Calculated properties

tetragonal Bi2NiO6 (P42/mnm) | r2SCAN+U | phonon band centre: 329 cm-1 | first-moment Debye temperature: 631 K | max. phononic bandgap width: 98 cm-1 | zero-point energy: 61.2 meV/atom | cV(298 K): 0.310 J g⁻¹ K⁻¹
CeZr2F11 (Ibam) | r2SCAN+U | volume magnetization μ0M: 0.054 T
Zr3Cu2Si4 (C2/m) | r2SCAN meta-GGA | average interband contribution to Im(ε) in the 800–2500 nm range: 39
D03 Fe3Ge, ferromagnetically ordered | mBEEF | net magnetic moment μ: 1.72 μB per atom [observed: Fe3Ge (Fm-3m): saturation moment per atom 1.323 μB (saturation magnetisation)]
rhombohedral Sr2MnPdO6 (R-3m) | r2SCAN+U | cell volume per atom: 12.4 Å^3/atom
monoclinic TlCuScF6 (C2) | r2SCAN shifted to the HSE06 gap | refractive index n (λ → ∞): 1.52 | electronic contribution to the dielectric constant: 2.30 | refractive index at 589 nm: 1.53 | long-wavelength birefringence: 0.040 | refractive-index anisotropy at 589 nm: 0.043 | Abbe number: 57
tetragonal Ba(O2)5 (P4/mcc) | r2SCAN+rVV10 | net magnetic moment μ: 0.00 μB per atom
monoclinic KTlO (C2/m) | r2SCAN+rVV10 (remark: without LO-TO splitting) | maximum zone-center phonon frequency (no LO-TO splitting): 376 cm-1